We ran r²SCAN on MgIn4SnS8 (R3m) and found that its reflectance at a wavelength of 450 nm is 29 %, its reflectance at a wavelength of 550 nm is 22 %, its reflectance at a wavelength of 633 nm is 22 % and its reflectance at a wavelength of 650 nm is 21 %.

When Bi2Ti2O7 (P32) is calculated with r2SCAN with spin-orbit coupling, the r2SCAN spin splitting at the valence band maximum is 24 meV, the r2SCAN spin splitting at the conduction band minimum is 35 meV and the valley splitting energy at the top of the valence band with the r2SCAN meta-GGA is 24 meV.

We ran r²SCAN on trigonal Ag5MgSbO6 (P-31c) (at T = 300 K) and found that its median mean free path of heat carriers is 8.4 nm, its median group speed of heat-conducting phonon modes is 1.7 km/s and its median relaxation time of heat-carrying phonons is 4.7 ps.

When a film of crystalline HfTiN2 on a-ZrO2 is calculated with r2SCAN with HSE06 band edges (remark: a learned potential made the glass; doubtful), the Schottky barrier Φ_p is 4.373 eV.

We ran r²SCAN on monoclinic Li2PbGeSe2S2 (C2) and found that its Se 4p orbital occupancy per atom is 4.7, its occupied Se 4p band center relative to the valence band maximum is -1.77 eV, its S 3p orbital occupancy per atom is 4.8 and its occupied S 3p band center relative to the valence band maximum is -2.24 eV.

When cubic Cs2Ba2(CO3)3 (I213) is calculated with r²SCAN (remark: signs depend on the cell's orientation), the electrooptic constant r41 is -0.22 pm/V.

We ran AM05 on rutile-type RuO2 (biaxially strained by -0.5% in the (110) plane) and found that its cell volume per atom is 10.2 A^3/atom. In experiments on unstrained RuO2 (P42/mnm), the volume is 10.46 Å³/atom (diffraction).

We ran r2SCAN's bands fitted to HSE06's (with spin-orbit coupling) on chalcopyrite BeGeAs2 and found that its bandgap of the input band structure (HSE06 with SOC) is 1.19 eV.

When Hf on Ge's site next to a vacancy of Ge in α-quartz GeO2 (P3121) is calculated with HSE06 (remark: the host may rearrange around Hf_Ge–v_Ge(+2); the host may rearrange around Hf_Ge–v_Ge(+1); a lower state of Hf_Ge–v_Ge(+2) may be missing), the (+1/+2) defect level above the top of the valence band is 0.28 eV and the (+1/+2) defect level below the bottom of the conduction band is 5.18 eV.

When cubic ScTiW4 (F-43m) is calculated with PET-OMAD-S (machine-learned potential), the lowest zone-center optical phonon frequency (negative if imaginary) is 138.9 cm^-1.

When LuYN2 (R-3m) is calculated with r²SCAN, the ΔE_f is -2.00 eV per atom.

We ran r²SCAN on monoclinic Ta8W2Mo (C2/m) and found that its elastic shear modulus is 78.5 GPa, its E is 211 GPa, its negative ratio of transverse to axial strain is 0.34, its calculated density is 16.6 g/cm^3, its bulk modulus is 225 GPa and its Ranganathan–Ostoja-Starzewski anisotropy index is 0.14.